Simulation summary

formula  symmetry  theory  r2SCAN band gap with spin-orbit coupling [eV]  measured
C₈H₂₄Ge₂InP  P-1  r²SCAN+SOC  4.16  -
Bi₂ClInSe₄  C2/m  r²SCAN+SOC  1.19  -
Cl₅PSr₄  Immm  r²SCAN+SOC  2.20  -
Cs₃F₉Pb₂Sr  P-3m1  r²SCAN+SOC  3.59  -
Cl₄InKMg  P2₁/m  r²SCAN+SOC  4.15  -
Pt₃Rb₂Se₄  Fmmm  r²SCAN+SOC  1.18  -
FrYS2  R-3m  r²SCAN+SOC  2.41  -
CdHgI₄In₂  C2/m  r²SCAN+SOC  1.01  -
phosgenite (CCl₂O₃Pb₂)  -  r²SCAN+SOC  3.24  -
B₂BaO₆Po  R-3  r²SCAN+SOC  3.10  -
Sb(N3)3  P-1  r²SCAN+SOC  2.60  -
MoSe₂  P-6m2  r²SCAN+SOC  1.34  MoSe2 (P-6m2): optical gap = 1.57 eV (film, 1 layer, 300 K, micro-photoluminescence)
Cl₆InScSr  P-31c  r²SCAN+SOC  2.72  -